How well do first-principles methods describe cubic BAs?

Heat capacity at 300 K. Calculations give 34.38 J/(K mol BAs) with GGA-PBEsol, 34.82 J/(K mol BAs) with GGA-PBE, 34.82 J/(K mol BAs) with PET-OMAD-S (machine-learned potential), 34.16 J/(K mol BAs) with r²SCAN and 34.02 J/(K mol BAs) with LDA. Measurements give 34.99 J/(mol K) (heat capacity, 298 K), 34 J/(mol K) (heat capacity, zincblende, 300 K) and 32.382 J/(mol K) (heat capacity, 298.15 K).

Volume. Calculations give 13.97 Å³/atom with GGA-PBE, 13.4 Å³/atom with HISS, 13.88 Å³/atom with rev-vdW-DF2, 13.64 Å³/atom with AFQMC, 13.83 Å³/atom with r2SCAN-L, 13.57 Å³/atom with PBE0, 13.58 Å³/atom with HSE06, 13.69 Å³/atom with r²SCAN, 13.3 Å³/atom with LDA, 13.31 Å³/atom with PBEsol+D3(BJ), 13.67 Å³/atom with WC, 13.67 Å³/atom with PBEsol, at 300 K with vibrations, on the crystal relaxed again in that, 14 Å³/atom with SevenNet-l3i5 (machine-learned potential) and 13.63 Å³/atom with GGA-PBEsol. Experiment gives 13.63 Å³/atom (diffraction).

Poisson's ratio. Calculations give 0.151 with LDA, 0.137 with HSE06, 0.137 with PBE0, 0.121 with B3LYP, 0.142 with vdW-DF3-opt2, 0.136 with optB88-vdW, 0.151 with GGA-PBEsol, 0.117 with vdW-DF2, 0.146 with PET-MAD-S 1.6 (machine-learned potential), 0.136 with SCAN, 0.14 with GGA-PBE, 0.136 with r²SCAN, 0.115 with LAK and 0.134 with r2SCAN+D3. In the lab it is 0.22 (cubic).

Thermal expansion at 300 K. Calculations give 4.3 10⁻⁶/K with r²SCAN, 3.963 10⁻⁶/K with GGA-PBEsol, 4.346 10⁻⁶/K with GGA-PBE, 3.939 10⁻⁶/K with PET-OMAD-S (machine-learned potential) and 3.794 10⁻⁶/K with LDA. Measurements give 3.6 10⁻⁶/K (298 K, X-ray and neutron diffraction), 3.85 10⁻⁶/K (cubic, X-ray diffraction) and 4.2 10⁻⁶/K (cubic).

C11. Calculations give 269 GPa with optB86b-vdW, 288.9 GPa with LDA, 277 GPa with GGA-PBEsol, 266.6 GPa with GGA-PBE, 289 GPa with LAK, 296 GPa with HSE06, 260 GPa with revPBE, 282 GPa with revPBE+D3, 297 GPa with PBE0, 289 GPa with r²SCAN, 294 GPa with r2SCAN+D4, 243.3 GPa with PET-OMAD-S (machine-learned potential), 292 GPa with SCAN and 245.5 GPa with MACE-MPA-0 (machine-learned potential). Experiment gives 285 GPa (cubic, single crystal, 298 K) and 291 GPa (single crystal, 295 K, picosecond interferometry).

Direct gap. Calculations give 3.07 eV with PBE+SOC, 3.79 eV with mBJ, 3.29 eV with GAM, 3.71 eV with mBEEF, 3.28 eV with vdW-DF2, 3.23 eV with AM05, 4.19 eV with GW (G0W0 from LDA), 4.11 eV with HSE06, 4.52 eV with QSGW, on the r2SCAN structure, 3.26 eV with GGA-PBEsol, 3.30 eV with LDA, 4.85 eV with PBE0, 3.44 eV with r²SCAN and 3.27 eV with GGA-PBE. Experiment gives 4.12 eV (smallest direct gap, 298 K, ellipsometry).